Crystal  Symmetry  System  Theory  Result  experiment
CaMg(CO3)2  R-3c  -  DFT-r2SCAN  ρ_calc 2.86 g/cm3; decomposition energy ΔE_d (compound minus competing phases) 8 meV atom⁻¹; crystal binding energy relative to isolated atoms 5.93 eV/atom  CaMg(CO3)2 (dolomite, R-3): density 2.85 g/cm³ (298 K)
ZrO2  P42/nmc  -  DFT-PBE  calculated bandgap 4.07 eV  band gap 5.8 eV (tetragonal)
layered LiCoO2  R-3m  +0.75% biaxial strain in the (0001) plane  PET-OMAD-S (machine-learned potential)  lowest q = 0 optical phonon frequency ν_opt (minus sign if imaginary) 239.1 cm^-1; mean phonon thermal conductivity κ_ph at a temperature of 300 K 24.48 W/mK; phonon thermal conductivity perpendicular to the c-axis at 300 K 33.30 W/mK; κ_L along the c axis at 300 K 6.852 W/mK; directionally averaged lattice thermal conductivity at 300 K without isotope scattering 24.94 W/mK  unstrained LiCoO2 (R-3m): thermal conductivity 4 W/(m K) (polycrystal, 280 K, steady-state)
Na₂LiAs  #194  -  DFT-PBE  ρ_calc 2.41 g/cm3; decomposition energy ΔE_d (compound minus competing phases) 5 meV atom⁻¹; crystal binding energy relative to isolated atoms 2.20 eV/atom  -
NiCoPS3  Pmn21  -  r2SCAN+rVV10  ρ_calc 4.74 g/cm3; decomposition energy ΔE_d (compound minus competing phases) 32 meV atom⁻¹; crystal binding energy relative to isolated atoms 4.30 eV/atom  -
tetragonal CrB  #141  -  DFT-r2SCAN  volume per atom 8.2 Å^3/atom  CrB (Cmcm): volume 8.55 Å³/atom (diffraction)
In₂AlNP₂  #44  in the unit cell of Ga₂AlNP₂  revPBE+D3(BJ)  calculated bandgap 0.73 eV  -
HfMn₂B₄  #71  -  DFT-r2SCAN  E_f -0.63 eV/atom  -
EuYTiO5  P21/m  -  DFT-r2SCAN  ρ_calc 5.61 g/cm3; crystal binding energy relative to isolated atoms 6.66 eV/atom  -
Ge₂BiSb₃Te₈  #6  -  DFT-PBE  volume per atom 31.4 Å^3/atom  -
MoSeTe  Pm  sheet, 1 layer  PBE+D3(BJ)  cleavage energy E_cl 0.55 J m⁻²  -
SrSe  I4/mmm  neutral H interstitial, under +3% of biaxial strain in the (001) plane, 32-atom cell  DFT-PBEsol  calculated largest E_g near the Fermi energy 1.160 eV; calculated energy gap between occupied and unoccupied states 0.517 eV  undoped SrSe (NaCl structure, Fm-3m): band gap 3.81 eV (2 K, indirect, X-Gamma)
orthorhombic GeS  -  -  DFT-HSE06  calculated direct gap E_g^dir 1.70 eV  smallest direct gap 1.6 eV (single crystal, room-temperature absorption)
RuTcI6  R3  -  r2SCAN+rVV10  calculated direct gap E_g^dir 0.46 eV  -
Mg₃Ga₅  #123  -  DFT-r2SCAN  E_f -0.07 eV/atom  -
Na  #229  +1% biaxial strain in (110), no Poisson relaxation  DFT-PBEsol  density of states within about 0.2 eV of the Fermi energy 0.463 states/eV per atom; mean magnitude of the group velocity on the Fermi surface 10.65 10⁵ m/s; polarization-averaged intraband plasma energy 5.965 eV; ρ × λ (directional average) 14.20 10⁻¹⁶ Ω m²; ΔE vs. the undeformed cell 0.368 meV atom⁻¹; mean in-plane stress σ_∥ (positive = tensile) 0.164 GPa  unstrained Na (bcc, Im-3m): plasma energy 5.71 eV (optical)
NaAgSb  #216  -  r2SCAN, from the optical spectrum  Drude plasma frequency 5.16 eV  -
Nb₃Mo₃Al₂  #25  -  DFT (LDA)  volume per atom 15.6 Å^3/atom  -
InGaAlN₃  #156  under biaxial strain of -1.6% in the (0001) plane  DFT-PBEsol  volume per atom 12.1 Å^3/atom  -
cubic AlP  -  -  DFT-PBEsol  volume per atom 20.5 Å^3/atom  -
HfTiN2  R3m  on the lattice of HfZrN2  rVV10  density of states within about 0.2 eV of the Fermi energy 0.480 states/eV per atom; mean magnitude of the group velocity on the Fermi surface 4.064 10⁵ m/s  -
defect chalcopyrite ZnGa₂Se₄  -  -  rev-vdW-DF2  ρ_calc 5.10 g/cm3; decomposition energy ΔE_d (compound minus competing phases) -26 meV atom⁻¹  density 5.21 g/cm³ (defect chalcopyrite, structure assignment uncertain)
ThPd₂Si₂  #139  -  DFT-r2SCAN  solar absorptance of a flat surface 46 %; localized surface plasmon resonance quality factor −ε_1/ε_2 at 633 nm 0.00; power reflection coefficient at 633 nm 49 %; daylight transmittance at a film thickness of 10 nm 27 %; reflectivity difference ΔR between polarisations at λ = 633 nm 3 points; mean imaginary relative permittivity ε″ due to interband transitions in the 800–2500 nm range 21.8  -
Tl4SiS4  Cc  -  r2SCAN+rVV10  volume per atom 26.9 Å^3/atom  -